First-principles data

crystal, space group, case, experiment, method, volume [Å³ per atom]
K3BP2, P21/c, -, K3BP2 (C2/c): volume 29.20 Å³/atom (diffraction), r²SCAN+rVV10, 29.8
Mg2Al2SbN5, P21, -, -, r²SCAN+rVV10, 12.0
PoO2, Fm-3m, -, volume 15.33 Å³/atom (diffraction), r²SCAN, 13.5
CrF2, C2/m, -, CrF2 (P21/c): volume 12.96 Å³/atom (diffraction), r²SCAN+U, 13.8
Ga2SeS, R3m, -, -, PET-OMAD-S+D3(BJ) (machine-learned potential), 21.4
Na2AuSn, F-43m, -, -, PET-OMAD-S (machine-learned potential), 20.8
PbO, Pmn21, -, "PbO (P4/nmm): volume 19.88 Å³/atom (300 K, diffraction)", r²SCAN+rVV10, 18.8
AgScSe2, Fd-3m, -, -, r²SCAN+rVV10, 21.6
BaIr2, Fd-3m, -, -, r²SCAN+rVV10, 20.1
Ag2InTaS4, I-42m, -, -, r²SCAN+rVV10, 24.2
ScTa2C2, R-3m, -, -, r²SCAN, 13.4
CaHSI, Ima2, -, -, r²SCAN+rVV10, 27.8
Pb4Te3Se, Pm-3m, -, -, PBEsol, 32.2
Rb4TiO4, I-4, -, -, r²SCAN, 23.0
VCrGaC, P63mc, -, -, r²SCAN, 11.7
ZnTi(BO3)2, R-3, -, -, HSE06, 9.1
TiAl3, P4/mmm, -, -, PBEsol, 16.1
CsTl4I5, Cmcm, -, -, r²SCAN+rVV10, 40.6
RuPd3, Pm-3m, -, -, PET-OMAD-S (machine-learned potential), 14.2
MnGeTe3, P-31m, -, -, r²SCAN, 30.2
zinc-blende GaP, F-43m, -1.6% (001) biaxial strain, unstrained GaP (F-43m): volume 20.24 Å³/atom (diffraction), PBE, 20.8
shandite-type Ni3Sn2S2, R-3m, "ε_[0001] = +1.2%, uniaxial", unstrained Ni3Sn2S2 (R-3m): volume 16.25 Å³/atom (diffraction), r²SCAN, 16.3
O3-NaCoO2, R-3m, under 10 GPa pressure, -, PBE, 9.1
Li8Ta8OS15, Cm, -, -, r²SCAN, 15.4
β-cristobalite SiO2, I-42d, +0.75% (001) biaxial strain, unstrained SiO2 (P3221): volume 12.55 Å³/atom (diffraction), non-SCC DFTB (tight binding), 14.2
Cu6Al5, C2/c, -, -, PBEsol, 14.2
AgBiSCl2, Cmcm, -, volume 24.02 Å³/atom (diffraction), r²SCAN+rVV10, 23.7
LaRh2Pt3, P6/mmm, -, -, r²SCAN, 18.1
PaRuSn, P-62m, -, -, r²SCAN, 20.9
ScNbGaC, P63mc, -, -, r²SCAN, 15.4
double perovskite Ba2YSbO6, -, -, -, r²SCAN, 15.0
cubic BAs, -, -, volume 13.63 Å³/atom (diffraction), HSE06+D3, 13.2